Computed values

At the r2SCAN+U level, a (11-1)-oriented α-nickel molybdate surface (terminated by 3 O over Mo, from the bulk band edges) shows a CBM depth below vacuum of 4.83 eV.
At the r2SCAN+rVV10 level, AlBa2NaP3 (C2/m) shows an energy above the hull (EAH) of 0.0 meV/atom, an E_coh per atom of 3.92 eV/atom and a crystal density of 3.74 g/cc.
At the r2SCAN+U level, MnHoTeO6 (C2/c) shows a net moment of the non-4f electrons of 0.00 μB per formula unit.
At the DFT-r2SCAN level, VNbTi (P4/nmm) (remark: The state that began with all its spins parallel has moments of quite other sizes, and lies 88 meV per spin above this order in r2SCAN, which is far less than in the model. So its spins don't follow the model, and none of these values can be relied on) shows a mean combined spin moment of each V atom and the polarization it induces of 2.22 Bohr magnetons.
According to DFT-r2SCAN, herderite (CaBePO4F) has an E_f of -3.16 eV/atom.
At the DFT-HSE06 level, La on Sr's site in Sr3GeO (Pnma) (site 4c at 0.01 0.25 0.06) shows a trap level E_t − E_v (+1/0) of 0.73 eV and a trap depth E_c − E_t (+1/0) of 0.00 eV.
According to r2SCAN+U+rVV10, Co5Te4O12Br2 (C2/c) has a V_zz(Br) of -11.2 ×10²¹ V/m², a Br quadrupolar asymmetry parameter η_Q of 0.71, an absolute value of eQV_zz/h at the bromine nucleus of 83.6 MHz and a highest Br NQR frequency of 45.2 MHz.
At the DFT-PBEsol level, ZnPt (Pmmn) (in the unit cell of PtAg) shows a computed band gap of 0.00 eV.
At the r2SCAN+rVV10 level, PbSc2Te (R-3m) shows a computed band gap of 0.00 eV.
According to DFT-r2SCAN, Ir3Ru2Mg (P-62m) has an E_f of -0.02 eV/atom.
At the DFT-HSE06 level, VNa4O4 (P-1) shows a computed minimum vertical gap between the valence and conduction bands of 2.24 eV.
According to DFT-r2SCAN, tungsten dinitride (P6_3/mmc) has an E_f of -0.36 eV/atom.
Experimentally, Ga5Mn2 (P4/mbm) has an ordered moment of 1.777 μB (for Mn, neutron diffraction) and a saturation moment per atom of 0.3871 μB (magnetisation measurement). According to DFT-r2SCAN, Ga5Mn2 (P4/mbm) (remark: the magnetic order is undecided) has a site magnetic moment (max.) of 2.87 Bohr magnetons, a magnetisation μ_0M of 0.58 T, a magnitude of the spin polarisation of the Fermi-level density of states of 27 % and a lowest energy among non-FM spin configurations, referenced to FM of 1 meV per magnetic atom.
According to DFT-r2SCAN, GaLaSr (Cmcm) has a B_0 of 23 GPa.
According to r2SCAN+rVV10, wurtzite aluminum antimonide (P6_3mc) has a specific heat c_v at 298 K of 0.305 J g⁻¹ K⁻¹.
At the DFT-r2SCAN level, WTe3 (Cmcm) (in the unit cell of NbTe3) shows an average DOS within approximately ±0.2 eV of the Fermi level of 0.472 states/eV per atom.
At the PET-MAD-S 1.6 (machine-learned potential) level, Ru3WTa (Cmcm) shows an E_f of -0.11 eV/atom.
At the r2SCAN+rVV10 level, Cs2AuPS4 (Pbcm) shows a rigidity modulus of 6.7 GPa, a Young's modulus E of 17.9 GPa, a Poisson's coefficient ν of 0.34, a crystal density of 4.27 g/cc, a B of 17.8 GPa and a Ranganathan–Ostoja-Starzewski anisotropy index of 4.6.
According to DFT-r2SCAN, ZnPt3SrB (P6/mmm) has an interband part of Im ε(ω) at a photon energy of 3 eV of 8.9 and an interband part of Im ε(ω) at a photon energy of 5 eV of 6.2.
In experiments on bulk GaN (wurtzite, P63mc), the band gap is 3.4 eV (at Γ). According to DFT-HSE06, a (110)-oriented NaCl-type gallium(III) nitride surface (thickness t = 10.5 Å) has a computed lowest direct bandgap of 0.847 eV.
According to DFT-r2SCAN, GaIr2Y2 (C2/c) has a product of resistivity and electron mean free path along the least favourable axis of 43.9 ×10⁻¹⁶ Ω m².
At the diffusion Monte Carlo on cohesion (with LDA's fixed nodes, against r2SCAN) level, Na2B6Se3 (R-3c) shows a DMC correction to E_coh of -0.08 eV/atom.
At the r2SCAN+rVV10 level, a trigonal SrSb2O6 (10-11)/rhombohedral Al2O3 (01-12) stack shows an ideal work of separation (W_sep) of 1.69 J m⁻², a shortest film–substrate distance of 1.80 Å and an interface dipole potential of 0.233 eV.
At the r2SCAN with HSE06 band edges level, Mg_Sc in GaSc3O6 (R-3) (at the chemical potential limit most favorable to the defect) (remark: further charges may be stable) shows a formation energy in the +1 charge state with the Fermi level at the valence band maximum of 1.47 eV, a formation energy in the 0 charge state with the Fermi level at the valence band maximum of 2.16 eV and a formation energy in the -1 charge state with the Fermi level at the valence band maximum of 3.23 eV.